Simulation summary

crystal & symmetry & system & measured & theory & remark & result \\
\hline
tetragonal lanthanum orthoantimonate (LaSbO4) & I41/a, #88 & - & - & DFT (r2SCAN) & - & principal EFG component V_zz at the La site -2.58 ×10²¹ V/m²; La-site field-gradient asymmetry parameter 0.00; La quadrupolar coupling constant C_Q (absolute value) 12.9 MHz; highest-frequency La NQR line 2.75 MHz; principal EFG component V_zz at the Sb site 7.03 ×10²¹ V/m²; Sb-site field-gradient asymmetry parameter 0.00 \\
orthorhombic Ti2RuCoSi2(100) surface & Pmn21, #31 & 5.7 Å film & - & HSEsol & - & density of states N(E) averaged over approximately E_F ± 0.2 eV 0.309 states/eV per atom \\
Cu4MgO3 & Pmm2 & - & - & PET-OMat, harmonic, on a structure that the potential relaxed and DFT didn't & - & lowest Γ-point optical phonon frequency from a machine-learned potential (negative if imaginary) 6 1/cm; maximum phonon frequency at Γ from a machine-learned interatomic potential (no NAC) 644 1/cm; lowest phonon frequency at cell-doubling wavevectors from a machine-learning potential (negative if imaginary) -77 1/cm; wavenumber of the largest imaginary mode from a machine-learned force field (written as negative, 0 if absent) -77 1/cm; upper limit of the phonon spectrum predicted by an ML potential 644 1/cm \\
trigonal InRu2O6(0001) surface & P-3m1, #164 & top layer In, then 3 O & - & DFT (r2SCAN) & - & surface energy 0.8 J/m² \\
monoclinic MgAt2O6 & P21, #4 & - & - & DFT (r2SCAN) & - & E above hull 0.0 meV atom⁻¹; density ρ 7.05 g/cm³; formation enthalpy with spin-orbit coupling -0.866 eV/atom \\
trigonal BaSn2 & P-3m1, #164 & temperature: 300 & - & r²SCAN+rVV10 & without scattering by electrons; metallic, and in good metals electrons carry most of the heat; the lattice part leaves out scattering by electrons, so may be too high & largest principal value of the r2SCAN BTE lattice thermal conductivity tensor at 300 K 9.78 W/mK; isotopically pure average lattice thermal conductivity at 300 K (r2SCAN, BTE) 9.43 W/mK; r2SCAN phonon thermal conductivity in the a direction at 300 K from Boltzmann transport theory 9.78 W/mK; b-axis κ_l at T = 300 K obtained by solving the BTE with the r²SCAN functional 9.78 W/mK; lattice contribution to the c-axis thermal conductivity at 300 K from Boltzmann transport theory at the r2SCAN level 8.28 W/mK \\
tetragonal Sr2Pd4Ga3Ge & P-4m2, #115 & - & - & DFT (r2SCAN) & - & Ge quadrupolar coupling constant C_Q (absolute value) 28.9 MHz; highest-frequency Ge NQR line 4.81 MHz \\
rhombohedral Mg3MnNi8 & R3m, #160 & - & - & DFT (r2SCAN) & - & density of states at the Fermi energy 0.74 per eV per atom \\
BaZnSbH & P3m1 & - & - & DFT (PBEsol) & - & elastic tensor component C13 25.47 GPa; elastic tensor component C33 58.50 GPa; elastic tensor component C44 36.58 GPa; Poisson's ratio (Voigt–Reuss–Hill average) 0.210; longitudinal wave velocity of the polycrystalline aggregate 3.900 km s⁻¹; transverse acoustic velocity v_T in polycrystalline form 2.363 km s⁻¹ \\
Ti2ZnSb3 & P-4m2 & 121Sb Mössbauer spectrum & - & DFT (r2SCAN) & - & site-averaged isomer shift δ_IS (rel. to InSb) 0.33 mm/s \\
C6H5IO & P21/c & - & - & r²SCAN+rVV10 shifted to the HSE06 gap & - & direct absorption onset at α = 1 μm⁻¹ 3.87 eV; calculated absorption onset relative to the band gap 0.65 eV; direct absorption onset at α = 10 μm⁻¹ 4.15 eV; 589 nm absorption coefficient due to k-conserving transitions 0.00 per μm; ideal solar cell efficiency η (thickness L = 0.5 μm, direct absorption) 0.2 % \\
Na3AlH6 & P21/c & electrons & - & r²SCAN+SOC & - & Seebeck coefficient S at T = 900 K and doping concentration 1e+18 cm⁻³ -537 μV/K; Seebeck coefficient S at T = 900 K and doping concentration 1e+19 cm⁻³ -341 μV/K; Seebeck coefficient S at T = 900 K and doping concentration 1e+20 cm⁻³ -163 μV/K \\
rhombohedral LaAgO2 & R-3m, #166 & - & - & hybrid DFT (HSE06) & - & optical dielectric constant 4.06; real part of the refractive index 2.02; birefringence 0.051; electronic zero-frequency reflectivity R(0) 0.113; α_e 9.37 Å³ per formula unit \\
monoclinic Hg2Sn2As3Sb & C2, #5 & - & - & DFT (PBEsol) & - & lowest ω_opt(Γ) (< 0 if imaginary) 18.16 1/cm \\
rhombohedral Zn5SSe3Te & R3m, #160 & - & - & Stillinger-Weber (force field) & - & Voigt–Reuss–Hill shear modulus 33.18 GPa; Hill Young's modulus E_H 87.54 GPa; elastic tensor component C11 144.7 GPa; elastic tensor component C12 66.92 GPa; elastic tensor component C13 50.03 GPa; elastic tensor component C33 113.0 GPa \\
trigonal Cs3Sb2I6Cl3 & P-3m1, #164 & - & - & r²SCAN+rVV10 & - & E above hull 16 meV atom⁻¹; E_coh 2.72 eV/atom; density ρ 4.43 g/cm³; formation enthalpy with spin-orbit coupling -1.235 eV/atom \\
melilite-type Eu2MnSi2O7 & - & - & - & r²SCAN+U & without LO-TO splitting & highest optical phonon frequency at Γ 1011 1/cm \\
ZrSe & Pnma & - & - & hybrid DFT (HSE06) & - & calculated electronic band gap 0.0 eV \\
hexagonal Nb2Fe3Ge & P63/mmc, #194 & - & - & r²SCAN+SOC & - & μ_orb of Nb (spins ∥ a) -0.004 μ_B \\
F-43m ZnTe(110) on I4/mmm Bi2O2Se(103) & - & - & - & r²SCAN+rVV10 with HSE06 band edges & - & valence-band offset (ZnTe minus Bi2O2Se) 0.928 eV; conduction-band offset (ZnTe minus Bi2O2Se) 2.01 eV \\
Pb2SnCl6 & P42/mnm & - & - & r²SCAN+rVV10 shifted to the HSE06 gap & - & ordinary refractive index at 589 nm 2.14; refractive index for 589 nm light polarised parallel to the c-axis 2.13 \\
monoclinic NaMoSbO5 & P21/c, #14 & - & volume 15.97 Å³/atom (diffraction) & DFT (r2SCAN) & - & mean atomic volume 16 A^3/atom \\
triclinic PtSe2F & P-1, #2 & - & - & r²SCAN+rVV10 & - & average Bader charge of Pt 0.08 e; average Bader charge of Se 0.28 e; average Bader charge of F -0.64 e \\
amorphous Si-B-Al-Li-O (cation ratio Si:B:Al:Li = 65:17:10:8) & - & - & - & r²SCAN with HSE06's shift & a learned potential made the glass & calculated Tauc gap 7.428 eV; RI at 633 nm 1.494 \\